Computed values

Q: What does CHGNet 0.3.0 (machine-learned potential) give for rutile magnesium fluoride (No. 136) (+2% (110) biaxial strain)?
A: The volume is 11.7 Å³ per atom.
When unstrained MgF2 (P42/mnm) is measured, the volume is 10.73 Å³/atom (diffraction).

Task: estimate the r²SCAN+rVV10 result for GaSb3SnZn (No. 17).
Answer: volume 30.2 Å³ per atom

Q: What does r²SCAN+U give for fresnoite-type O8Rb2V3?
A: The volume is 17.1 Å³ per atom.

Q: What does r2SCAN give for RhSn2Y (No. 63)?
A: The volume is 21.8 Å³ per atom.

Q: What does PBEsol give for Mn3NbZn8 (No. 156) (at 15 GPa)?
A: The volume is 12.2 Å³ per atom.

Q: What does r²SCAN+rVV10 give for C32H20Co2N2O8 (No. 12)?
A: The volume is 9.9 Å³ per atom.

Task: estimate the r2SCAN result for GaNaTe4Zn2 (No. 121).
Answer: volume 31.2 Å³ per atom

Task: estimate the r²SCAN+rVV10 result for Cu2GeTi (No. 123).
Answer: volume 13.5 Å³ per atom

Q: What does r²SCAN+U+rVV10 give for Br8Co2KPd (No. 2)?
A: The volume is 28.3 Å³ per atom.

Q: What does r2SCAN give for BiPSn4Te4 (No. 8)?
A: The volume is 31.1 Å³ per atom.

Task: estimate the r2SCAN result for Ge4Pd3PtSr2 (No. 115).
Answer: volume 19.8 Å³ per atom

Q: What does LDA give for Se10Sn3Zr2 (No. 12) (uniaxial strain ∥ [010]: -0.8%)?
A: The volume is 24.6 Å³ per atom.